| crystal | space group | case | experiment | functional | mean atomic volume [Å^3/atom] |
|---|---|---|---|---|---|
| TiSiC<sub>2</sub> | P3m1 | - | - | GGA-PBEsol | 11 |
| Cu<sub>3</sub>In<sub>4</sub> | I4/mmm | -1.5% biaxial strain parallel to (100) | - | GGA-PBEsol | 19 |
| SrGeTeS | Pmn2<sub>1</sub> | - | - | r²SCAN | 28 |
| LiMgAuIn | F-43m | - | - | r²SCAN | 18 |
| ZnFeInO<sub>4</sub> | R3m | - | - | r²SCAN+U+rVV10 | 12 |
| Li<sub>2</sub>Co<sub>3</sub>MnO<sub>6</sub> | C2/m | - | - | r²SCAN+U | 9 |
| Co<sub>5</sub>Pd<sub>2</sub> | C2/m | - | - | GGA-PBE | 12 |
| Cs2Rb2(N3)3Br | Pn-3 | - | - | r²SCAN | 23 |
| InAl2P2Sb | I-4m2 | - | - | DFT-LDA | 24 |
| monoclinic Ga<sub>2</sub>S<sub>3</sub> | Cc | - | volume 21.34 Å³/atom (294 K, diffraction) | GGA-PBE | 23 |
| Mg<sub>3</sub>P<sub>2</sub> | P-3m1 | - | Mg3P2 (Pn-3m): volume 20.75 Å³/atom (diffraction) | PET-OMat-S (machine-learned potential) | 20 |
| CdAs<sub>2</sub>O<sub>6</sub> | P-31m | under an applied pressure of 1.5 GPa | CdAs2O6 (P-31m) at ambient pressure: volume 10.91 Å³/atom (293 K, diffraction) | PET-OMat-S (machine-learned potential) | 11 |
| MnCrO<sub>4</sub> | Imma | - | MnCrO4 (Cmcm): volume 12.84 Å³/atom (298 K, diffraction) | r²SCAN+U | 11 |
| ordered Sc<sub>0.5</sub>Ga<sub>0.5</sub>N | P3m1 | - | - | r²SCAN | 13 |
| ordered In<sub>0.5</sub>Ga<sub>0.5</sub>N | P3m1 | - | - | DFT-LDA | 13 |
| cubic GeSe | - | - | GeSe (Pnma): volume 22.91 Å³/atom (diffraction) | r²SCAN+D4 | 22 |
| Li<sub>6</sub>Pt<sub>7</sub>Al<sub>16</sub> | Fm-3m | - | - | r²SCAN | 16 |
| LaIrGe<sub>3</sub> | I4mm | - | - | r²SCAN+rVV10 | 20 |
| SrPb<sub>2</sub>(PF<sub>6</sub>)F<sub>5</sub> | P1 | - | - | DFT-LDA | 15 |
| ScTiGe | I4/mmm | - | - | r²SCAN | 19 |
| BiBTeO<sub>5</sub> | P1 | - | - | r²SCAN+rVV10 | 14 |
| Li<sub>6</sub>Mn<sub>4</sub>Sb<sub>5</sub> | I-4 | - | - | r²SCAN | 23 |
| zinc blende ZnS | - | under an applied pressure of 3 GPa | ZnS (F-43m) at ambient pressure: volume 19.84 Å³/atom (diffraction) | GGA-PBEsol | 19 |
| CsAlMo2O8 | P-3 | - | CsAlMo2O8 (P-3m1): volume 17.87 Å³/atom (diffraction) | r²SCAN | 18 |